r2SCAN+U predicts that BiIn2CrO6 (space group R3) has an energy above hull of 98 meV/atom, a density of 7.59 g/cm³ and a formation energy with spin-orbit coupling of -1.758 eV/atom.
DFT (r2SCAN) predicts that rhombohedral HgTiO3 (space group R-3c) has a mean Bader basin volume (Hg) of 16.4 Å³, a mean Bader basin volume (Ti) of 6.8 Å³ and a mean Bader basin volume (O) of 11.3 Å³.
r2SCAN with HSE06 band edges gives NbSi2 on InGaAs2(110) (remark: this method failed a lab check: a barrier's change between two contacts on one III–V crystal; this method failed a lab check: a barrier's change between two nitrides or other such compounds on Si or Ge) an electron barrier of -0.03 eV and a hole barrier of 0.55 eV.
PET-OMat-S (machine-learned potential) gives hexagonal Hf3Ta3GeSi2 (space group P-62m) a formation energy of -0.5 eV/atom.
DFT (r2SCAN) predicts that tetragonal LaNbAsO (space group P4/nmm) has a nearest neighbours (La–O) of 2.37 Å and a nearest neighbours (Nb–As) of 2.68 Å.
r2SCAN shifted to the HSE06 gap gives tetragonal LaGdCu2O2Se2 (space group P4mm) a refractive index at long wavelengths of 2.62, an electronic permittivity of 6.86, a refractive index at 589 nm of 2.83, a birefringence at long wavelengths of 0.096, a birefringence at 589 nm of 0.158 and an onset of direct absorption at 1 per μm of 2.49 eV.
DFT-LDA gives orthorhombic Ba2PdO4 (space group Cmmm) a volume of 19 Å³/atom.
DFT (r2SCAN) predicts that non-crystalline Si0.877N0.123:H (27 at.% H, density 2.093 g/cm³) (remark: a learned potential made the glass) has a static dielectric constant of 11.6.
r2SCAN with HSE06 band edges gives NbAl3 on In2AsP(001) (remark: this method failed its lab check) an electron barrier of -0.10 eV and a hole barrier of 0.86 eV.
HSE06+D3 predicts that HgCr2Se4 (space group Fd-3m) (remark: D3 may have made this false) has a calculated band gap of 0.4 eV. Measurements on it find a band gap of 0.8 eV (295 K, optical absorption edge).
DFT (PBEsol) gives rhombohedral Y5Sc3As8 (space group R-3m) a shear modulus (Hill average) of 53.43 GPa, a Young's modulus (Hill average) of 132.8 GPa, an elastic constant C11 of 153.3 GPa, an elastic constant C12 of 44.14 GPa, an elastic constant C13 of 60.41 GPa and an elastic constant C33 of 136.3 GPa.
hybrid DFT (HSE06) gives ScInAl2N4 (space group Cmmm) (at 3 GPa) a volume of 10 Å³/atom.